PbZn$_{4}$Se$_{2}$Te$_{3}$ (space group I$\bar{4}$m2)
functional: r²SCAN
average volume per atom: 29 Å^3/atom

Ni$_{5}$Au$_{3}$ (space group Cmmm)
functional: SevenNet-0 (machine-learned potential)
average volume per atom: 14 Å^3/atom

HgTeO$_{3}$ (mercuric tellurite) (space group P$\bar{1}$)
functional: r²SCAN
average volume per atom: 16 Å^3/atom

Hf$_{3}$MnCu$_{3}$Be$_{2}$ (space group P$\bar{6}$2m)
functional: GGA-PBEsol
average volume per atom: 14 Å^3/atom

CuMnCrO$_{4}$ (space group P4$_{1}$22)
functional: r2SCAN+U
average volume per atom: 10 Å^3/atom

C$_{18}$H$_{24}$N$_{2}$O$_{10}$S$_{2}$ (space group P$\bar{1}$)
functional: r2SCAN+rVV10
average volume per atom: 9 Å^3/atom

MgY$_{2}$Ni$_{4}$Sn$_{3}$ (space group P$\bar{4}$m2)
functional: r²SCAN
average volume per atom: 19 Å^3/atom

MgCd$_{2}$SSe$_{2}$ (space group Immm)
functional: GGA-PBEsol
average volume per atom: 21 Å^3/atom

Th2Ni4ZnSi3 (space group P-4m2)
functional: r²SCAN
average volume per atom: 16 Å^3/atom

LaTe$_{2}$ (lanthanum ditelluride) (space group P4/nmm)
functional: r2SCAN+rVV10
average volume per atom: 32 Å^3/atom
experimental value: volume 31.74 Å³/atom (diffraction)

MgZn$_{2}$SSe$_{2}$ (space group Cmc2$_{1}$)
functional: GGA-PBEsol
average volume per atom: 22 Å^3/atom

MgSb$_{2}$F$_{12}$ (magnesium hexafluoroantimonate) (space group C2)
functional: r2SCAN+rVV10
average volume per atom: 13 Å^3/atom

C$_{24}$H$_{12}$Cl$_{4}$N$_{4}$O$_{2}$S$_{8}$ (space group P$\bar{1}$)
functional: r2SCAN+rVV10
average volume per atom: 13 Å^3/atom
experimental value: volume 13.26 Å³/atom (293 K, diffraction)

orthorhombic zirconium(IV) molybdate
functional: PET-OMAD-S (machine-learned potential)
average volume per atom: 18 Å^3/atom
experimental value: volume 17.87 Å³/atom (diffraction)

NbNiSn (space group F$\bar{4}$3m)
functional: TPSS
average volume per atom: 18 Å^3/atom

Sc$_{6}$Co$_{2}$Ir (space group Immm)
functional: r²SCAN
average volume per atom: 19 Å^3/atom

T′-neodymium copper oxide (space group I4/mmm)
functional: r2SCAN+U
average volume per atom: 14 Å^3/atom
experimental value: volume 13.53 Å³/atom (diffraction)

Sc$_{3}$WRu$_{4}$ (space group P4/mmm)
functional: LAK
average volume per atom: 17 Å^3/atom

Ti₂SSeTe₂ (space group Pm, No. 6)
functional: r2SCAN+rVV10
average volume per atom: 24 Å^3/atom

In$_{0.5}$Ga$_{0.5}$N (space group P6$_{3}$mc), random mixed crystal
functional: r²SCAN
average volume per atom: 13 Å^3/atom

MoTaS$_{4}$ (space group Pmmn)
functional: r2SCAN+D3(BJ)
average volume per atom: 19 Å^3/atom

ordered AlAs$_{0.8}$Sb$_{0.2}$ (space group I$\bar{4}$)
functional: vdW-DF2
average volume per atom: 26 Å^3/atom

LaYV2O8 (space group I-4m2), at 3 GPa
functional: TM
average volume per atom: 14 Å^3/atom

Bi$_{4}$SbS$_{7}$ (space group Cm)
functional: r2SCAN+rVV10
average volume per atom: 25 Å^3/atom

HfPdGe (space group P-6m2)
functional: GGA-PBEsol
average volume per atom: 16 Å^3/atom

Cs$_{3}$ScPo$_{3}$ (space group C2/m)
functional: r2SCAN+rVV10
average volume per atom: 51 Å^3/atom

B33 HfPt
functional: MS2
average volume per atom: 18 Å^3/atom
experimental value: HfPt (Pm-3m): volume 16.85 Å³/atom (diffraction)

EuIrTlH$_{6}$ (space group F$\bar{4}$3m)
functional: r²SCAN
average volume per atom: 13 Å^3/atom

CuV2O6 (space group P-1), -0.8% biaxial strain in the (001) plane
functional: HSE06
average volume per atom: 13 Å^3/atom

LiAg$_{3}$O$_{2}$ (space group Amm2)
functional: MACE-MPA-0 (machine-learned potential)
average volume per atom: 15 Å^3/atom
experimental value: LiAg3O2 (Ibam): volume 14.10 Å³/atom (diffraction)

CdO (space group Fm-3m), -1.5% uniaxial strain along [001]
functional: HSE06
average volume per atom: 13 Å^3/atom
experimental value: unstrained CdO (Fm-3m): volume 12.94 Å³/atom (diffraction)

Sr$_{4}$Cd (space group Pm$\bar{3}$m)
functional: PET-OMat-S (machine-learned potential)
average volume per atom: 53 Å^3/atom